DFT results

[r2SCAN meta-GGA] Ba3Ga3Ge2TaO14 (space group No. 150): ΔEf = -2.59 eV/atom
[r2SCAN meta-GGA] Fe2Ni2N (space group P4/mmm): maximum local moment m_max = 2.63 μB, magnetization = 1.50 T, magnitude of the spin polarisation P at the Fermi energy = 59 %, FM stabilisation energy against the most favourable competing order = 97 meV per magnetic atom
[DFT (PBEsol)] La-In compound LaIn3 (space group No. 221): ρ = 7.714 g/cm3, average nearest-neighbour interatomic distance = 3.326 angstrom, lattice parameter a = 4.703 angstrom, avg. NN distance at the La site (12 neighbors) = 3.326 angstrom [experiment: a = 4.739 Å]
[DFT (PBEsol)] Mg2Ni5In3 (space group R-3m): ρ = 7.96 g/cm3, total DOS at the Fermi energy = 0.55 per eV per atom